First-principles data

When Si on P's site in Li3P7 (space group P212121) (site 4a at 0.03 0.94 0.57) is calculated with DD-RSH-CAM (remark: further charges may be stable), the acceptor level (1-/0) above Ev is 0.57 eV and the acceptor level (1-/0) below Ec is 2.31 eV.
When BiTeI (space group P3m1, No. 156) (structure relaxed with r2SCAN+rVV10) is calculated with QSGW, the theoretical minimum direct band gap is 2.06 eV. Experiment gives BiTeI (P-3m1) a band gap of 0.38 eV.
We ran r2SCAN+rVV10 on LaAsTe(101) with a Zn2SnO4(100) [spinel (110)] overlayer and found that its work of separation (WoS) is 1.23 J/m², its shortest nearest-neighbour distance across the interface is 2.20 Å and its interface dipole is 0.775 eV.
We ran DFT (r2SCAN) on YCu4Al2 (space group I4/mmm) and found that its volume per atom is 14.7 Å³ per atom.
When BiSn2Te3 (space group Immm) is calculated with r2SCAN+rVV10, the average net Bader charge per Bi atom is 0.54 e, the average net Bader charge per Sn atom is 0.64 e and the average net Bader charge per Te atom is -0.60 e.
When Sn3Ir9Y3Si2 (space group P-62m, No. 189) is calculated with DFT (r2SCAN), the product of resistivity and electron mean free path along the least favourable axis is 51.2 ×10⁻¹⁶ Ω m².
When TiZrSi (space group Fmmm, No. 69) is calculated with DFT (r2SCAN), the electron-phonon coupling parameter is 0.240 and the conduction-electron mean free path at 300 K is 7.733 nm.
We ran DFT (r2SCAN) on In11Ni6Pr5 (space group Cmmm, No. 65) and found that its volume per atom is 21.5 Å³ per atom. When it is measured, the volume is 21.25 Å³/atom (diffraction).
When AlGaSr2Se5 (space group Cmc21, No. 36) is calculated with r2SCAN+rVV10 shifted to the HSE06 gap, the theoretical onset–gap separation (E_onset − E_gap) is 0.29 eV, the direct optical absorption onset E_onset at 10 μm⁻¹ is 3.52 eV, the direct optical absorption coefficient α at λ = 589 nm is 0.00 per μm and the ideal solar cell efficiency η (thickness L = 0.5 μm, direct absorption) is 12.0 %.
When PtPdNiTa (space group I-4m2, No. 119) is calculated with DFT (r2SCAN), the density of states at the Fermi level is 0.37 per eV per atom.
We ran DFT (r2SCAN) on 121Sb Mössbauer spectroscopy of SnRh2LaSb (space group P4/nmm, No. 129) and found that its isomeric shift of Sb referred to InSb is 2.10 mm/s, its nuclear quadrupole coupling constant of antimony is 1.80 mm/s, its zz component of the Sb electric-field-gradient tensor in its principal axis system is -4.11 ×10²¹ V/m² and its Sb quadrupolar asymmetry parameter ηQ is 0.00.
When MgNiO2 (space group I41/amd) (temperature: 300) is calculated with Boltzmann equation in r2SCAN+U (remark: without scattering by spins), the r2SCAN+U direction-averaged lattice thermal conductivity κL at 300 K is 37.6 W/mK and the r2SCAN+U BTE phonon thermal conductivity κph in the direction of poorest heat conduction at 300 K is 35.40 W/mK.
We ran r2SCAN+rVV10 on C6H10Cu4I4N8S2 (space group P-1, No. 2) and found that its electron effective mass me* (16° off the b-axis) is 6.6 m_0, its electron effective mass me* at 16° from c is 18 m_0 and its conduction-band effective mass 15° off the bc-plane normal is 36 m_0.
We ran r2SCAN+rVV10 on InNaK2As2 (space group Ibam, No. 72) and found that its modulus of elasticity in shear is 14.8 GPa, its Young's modulus E is 37.1 GPa, its Poisson's coefficient ν is 0.26, its crystallographic density Dx is 3.53 g/cm3, its hydrostatic bulk modulus is 25.4 GPa and its A^U is 0.41. Experimentally, InNaK2As2 (orthorhombic) has a density of 3.461 g/cm³ (calculated from X-ray cell).
We ran r2SCAN + spin-orbit coupling on GaInMgTe4 (space group I-4, No. 82) and found that its relaxation-time-normalized electrical conductivity of the undoped crystal at 900 K is 0.00072 ×10¹⁸ per Ω m s.
We ran hybrid DFT (HSE06) on BaSrOTe (space group Cmcm) and found that its theoretical band gap is 2.95 eV.
We ran DFT (r2SCAN) on the (10-11) surface of MgCr3(SO4)6 (space group R3) (ending in S over 2 O and, on the other side, ending in O over Cr) and found that its average surface energy is 0.80 J/m² and its average of the principal surface stresses (mean of both faces, tension positive) is 0.4 N/m.
We ran MS0 on InAu2Pd (space group P4/mmm, No. 123) and found that its theoretical band gap is 0.00 eV.
When Cr5MnCo6 (space group Cmmm) is calculated with DFT (r2SCAN), the product of resistivity and electron mean free path along the least favourable axis is 14.7 ×10⁻¹⁶ Ω m² and the degree of spin polarization of the current is 55 %.
When L12 TaRh3 (space group Pm-3m) is calculated with DFT (PBEsol), the crystallographic density Dx is 14.29 g/cm3, the energy above the convex hull of competing phases is -108 meV per atom and the D(EF) is 0.49 per eV per atom.
When Sn3Rh2Hf3 (space group P-62m, No. 189) is calculated with DFT (r2SCAN), the ε″ (interband, 0.5 eV) is 51, the ε″ (interband, 0.75 eV) is 42, the ε″ (interband, 1 eV) is 63, the ε″ (interband, 1.25 eV) is 41, the ε″ (interband, 1.5 eV) is 33 and the ε″ (interband, 2 eV) is 20.
We ran r2SCAN+rVV10 on PdGe2Te4 (space group R-3m, No. 166) and found that its DOS(EF) (with SOC) is 0.45 per eV per atom.
We ran r2SCAN+SOC on L12 SnPt3 ((001)-plane biaxial strain: -1%) and found that its theoretical band gap is 0.00 eV.
When migration of the indium interstitial in In (space group I4/mmm, No. 139) (path: the easiest that leads in all three directions) is calculated with r2SCAN on a learned potential's paths, the 3D migration barrier is 0.04 eV.
When CaNiSi2O6 (space group C2/c) is calculated with r2SCAN+U, the volume per atom is 10.9 Å³ per atom. When CaNiSi2O6 (C2/c) is measured, the volume is 10.88 Å³/atom (diffraction).
When Cu2AgPS4 (space group Pmn21, No. 31) is calculated with DFT (r2SCAN), the VB1–VB2 splitting is 0.25 eV.
When C8H20Br2CoO6 (space group P-1, No. 2) is calculated with r2SCAN+rVV10, the electron effective mass me* (5° off the b-axis) is 32 m_0.
When TlLiNaCl3 (space group P21/m, No. 11) is calculated with r2SCAN+rVV10, the volume per atom is 25.2 Å³ per atom.
We ran DFT (r2SCAN) on Ca2InGa (space group P4/mmm) and found that its stiffness coefficient c11 is 55.2 GPa, its stiffness coefficient c12 is 31.8 GPa, its stiffness coefficient c13 is 32.9 GPa, its stiffness coefficient c33 is 53.7 GPa, its stiffness coefficient c44 is 42.9 GPa and its stiffness coefficient c66 is 41.9 GPa.
We ran r2SCAN+rVV10 on ordered Rb1.5K0.5WS4 (space group P-3m1, No. 164) and found that its average net Bader charge per Rb atom is 0.87 e, its average net Bader charge per K atom is 0.80 e, its average net Bader charge per W atom is 1.86 e and its average net Bader charge per S atom is -0.89 e.
When the (11-20) CsGeSbBr6 surface (space group P312, No. 149) (3.6 Å thick film) is calculated with DFT (PBEsol), the conduction band minimum below the vacuum level is 3.72 eV.
We ran DFT (r2SCAN) on ErPdSn (space group P-62m) and found that its ε″ (interband, 0.5 eV) is 17, its ε″ (interband, 0.75 eV) is 8.3, its ε″ (interband, 1 eV) is 19, its ε″ (interband, 1.25 eV) is 33, its ε″ (interband, 1.5 eV) is 35 and its ε″ (interband, 2 eV) is 16.